First-principles data

Bi2Al4O9 in Pbam by DFT-r2SCAN (remark: without LO-TO splitting) -> highest zone-center phonon 927 cm-1 [experiment: highest zone-centre phonon = 922 cm⁻¹ (powder, FTIR absorption peak)]
crystalline ScZrC$_2$ deposited on HfO$_2$, interfacial oxygen 2 nm⁻² by r2SCAN with HSE06 band edges (remark: a learned potential made the glass; doubtful) -> hole barrier 4.536 eV
rhombohedral Cm$_6$ReO$_{12}$ in R-3 by DFT-r2SCAN -> formation energy -3.18 eV/atom
NaBa2Cu3S5 in C2/m by DFT-r2SCAN -> formation energy -1.20 eV/atom
Ru2Si in Pnma by DFT-r2SCAN -> reflectance (450 nm) 59 %, reflectance (550 nm) 59 %, reflectance (633 nm) 61 %, reflectance (650 nm) 61 %
Pnma Ni3B(010) on R-3m Sb(0001) by r2SCAN+rVV10 -> work of separation 2.82 J/m², shortest distance across 2.46 Å, contact potential 0.703 eV
CsCuZn2Cl6 in C2/c by r2SCAN+SOC -> valence spin splitting 0.00 meV, valence spin splitting coefficient α 0.00 eV Å, conduction spin splitting 0.00 meV, conduction spin splitting coefficient α 0.00 eV Å
Ba2Cd2As3 in C2/m by r2SCAN+SOC (remark: The undoped crystal's own electrons and holes change the coefficient by 10 μV/K or more up to 10¹⁹ per cm³ at 600 K and up to 10¹⁹ at 900 K, and the second set's often at heavier doping and lower temperature too. Those values, of which some even have their sign reversed, hang on the gap, and on giving electrons and holes the same relaxation time. r2SCAN usually makes a gap too narrow. HSE06 gives these bands a gap of 0.65 eV) -> undoped conductivity over relaxation time (third, 300 K) 0.00040 ×10¹⁸ per Ω m s, undoped conductivity over relaxation time (third, 600 K) 0.027 ×10¹⁸ per Ω m s, undoped conductivity over relaxation time (third, 900 K) 0.13 ×10¹⁸ per Ω m s
monoclinic CoAs$_2$ (cobalt arsenide) in P2$_1$/c, (1 0 0) slab, As termination above Co by DFT-r2SCAN -> outer atoms move out from slab middle (As) -0.15 Å
trigonal BaLaNpO$_6$ (barium lanthanum neptunium oxide) in P-31c by DFT-r2SCAN -> energy above hull 102 meV/atom, cohesive energy 6.18 eV/atom, density 6.10 g/cm³, formation energy with spin-orbit coupling -3.182 eV/atom
monoclinic HfO$_2$, nitrogen–niobium complex (NO–NbHf) by DFT-HSE06 (remark: the host may rearrange around N_O–Nb_Hf(+4); the host may rearrange around N_O(+3)) -> binding energy (positive if they attract) (N_O(+3) + Nb_Hf(+1) → N_O–Nb_Hf(+4)) -0.38 eV
NZP-type CaHf$_4$(PO$_4$)$_6$ by DFT-r2SCAN -> rms displacement at 298 K (Ca, c) 0.073 Å, rms displacement at 298 K (Ca, perpendicular to c) 0.138 Å, rms displacement at 298 K (Hf, c) 0.063 Å, rms displacement at 298 K (Hf, perpendicular to c) 0.068 Å, rms displacement at 298 K (P, c) 0.078 Å, rms displacement at 298 K (P, perpendicular to c) 0.070 Å
rhombohedral TlMgZnBO$_3$Br$_2$ in R3 by mBEEF -> theoretical smallest direct gap 4.730 eV
8H-ZnS in P63mc by DFT (LDA) -> volume 18.7 Å³/atom [experiment: volume = 19.71 Å³/atom (8-layer polytype, diffraction)]
tetragonal Mg$_6$NiCoO$_8$ (magnesium nickel cobalt oxide) in P4/mmm by r2SCAN+U shifted to the HSE06 gap -> onset of direct absorption at 1 per μm 4.88 eV, theoretical onset above band gap 0.38 eV, onset of direct absorption at 10 per μm 5.25 eV, direct absorption at 589 nm 0.00 per μm, efficiency of an ideal solar cell 0.5 μm thick by direct absorption 0.0 %
Ba2Zn3Ga4Sn in P-4m2 by DFT-r2SCAN -> interband ε2 (0.5 eV) 72, interband ε2 (0.75 eV) 34, interband ε2 (1 eV) 20, interband ε2 (1.25 eV) 18, interband ε2 (1.5 eV) 19, interband ε2 (2 eV) 24
monoclinic Ti$_3$NbO$_8$ (titanium niobium oxide) in P2/m by r2SCAN+DMFT at 600 K, paramagnetic -> mass enhancement by DMFT 1.02, electronic heat capacity coefficient γ by DMFT, per formula unit 16.6 mJ/(mol K²), largest instantaneous local moment along one axis by DMFT 1.36 μB, paramagnet's largest lasting local moment along one axis by DMFT 0.12 μB, paramagnet's gap by DMFT 0.0 eV
WMn3B4 in Pm by DFT-r2SCAN -> magnetic moment 0.90 μB/atom
orthorhombic intermetallic Mg$_4$PdGa$_2$ in Cmmm by DFT-r2SCAN -> unscreened plasma energy of free electrons 5.85 eV, least unscreened plasma energy over polarisations 4.88 eV, lowest plasmon 12.67 eV, plasmonic quality −ε1/ε2 at 633 nm 0.72, sunlight absorbed by an opaque piece 31 %, daylight through a 10 nm film 24 %
tetragonal LiOH in P4/nmm by PET-OMat (a learned potential that was trained on PBE), at its own relaxed structure and not DFT's -> formation energy -1.57 eV/atom [experiment: formation enthalpy = -484.93 kJ/mol (298.15 K)]
GdZnSbO in P4/nmm by DFT-r2SCAN -> hole mass (in the ab plane) 0.24 m_e, hole mass (along c) 1.7 m_e
Zr2CO in R-3m, -1% uniaxial strain along [0001] by OFR2 -> density of states within about 0.2 eV of the Fermi level 0.298 states/eV per atom, mean Fermi velocity 6.813 10⁵ m/s, energy relative to the unstrained cell 1.054 meV/atom, uniaxial stress, positive in tension -2.471 GPa
monoclinic Zr$_2$TiSnTe$_8$ (zirconium titanium tin telluride) in P2/m, freestanding sheet, 2 layers by TM -> density of states within about 0.2 eV of the Fermi level 0.288 states/eV per atom
orthorhombic Sr2ZnTiS5 in Cmc21, Va_Ti by DFT-HSE06 (remark: By its imaginary polar vibration the perfect crystal would distort at 0 K, and these numbers are for the undistorted form) -> transition level above valence band (-2/-4) 1.13 eV, transition level below conduction band (-2/-4) 0.15 eV
cubic Cd$_3$ZnTe$_4$ (cadmium zinc telluride) in P-43m, tellurium-on-cadmium antisite (TeCd) by r2SCAN+rVV10 with HSE06 band edges (remark: further charges may be stable) -> unpaired electrons (charge +2) 0.00, unpaired electrons (charge +1) 1, unpaired electrons (charge 0) 0.00, unpaired electrons (charge -2) 0.00
orthorhombic U$_3$Co$_2$Si$_7$ (uranium cobalt silicide) in Cmmm by DFT-r2SCAN -> resistivity times mean free path along worst axis 66.0 ×10⁻¹⁶ Ω m²
DyAsTe in Pnma, (101) surface by DD-RSH-CAM, as a correction to r2SCAN+rVV10 (remark: 4f levels left out) -> surface ionisation energy by DD-RSH-CAM 4.21 eV, surface electron affinity by DD-RSH-CAM 3.74 eV
CaGa2O4 in Ama2 by DFT-r2SCAN -> electron density of states mass 0.38 m_e, effective density of conduction states at 300 K 5.9e+18 per cm³, distance to the next conduction band 2.02 eV, hole mass 1.5 m_e, hole density of states mass 1.7 m_e, effective density of valence states at 300 K 5.6e+19 per cm³
trigonal SrGa$_2$Si$_2$ (strontium gallium silicide) in P-3m1 by DFT-r2SCAN -> mean Bader basin volume (Sr) 19.6 Å³, mean Bader basin volume (Ga) 19.1 Å³, mean Bader basin volume (Si) 27.2 Å³
triclinic C$_{30}$H$_{22}$F$_{10}$N$_2$O$_4$ in P-1 by r2SCAN+rVV10 -> field gradient Vzz (N) -5.90 ×10²¹ V/m², field gradient's asymmetry (N) 0.34, quadrupole coupling size (N) 2.92 MHz, highest NQR line (N) 2.44 MHz
rhombohedral InP$_2$S$_6$ in R3 by r2SCAN+rVV10 -> layer thickness between outermost nuclei 3.36 Å, layer strain when freed 0.0 %, layer spacing in the crystal 6.50 Å, shortest contact between layers 3.72 Å
tetragonal intermetallic Nb$_4$Mo in I4/m, -0.5% biaxial strain in the (001) plane by DFT-PBEsol -> density of states within about 0.2 eV of the Fermi level 1.119 states/eV per atom, energy relative to the unstrained cell 0.583 meV/atom, mean in-plane stress, positive in tension -1.245 GPa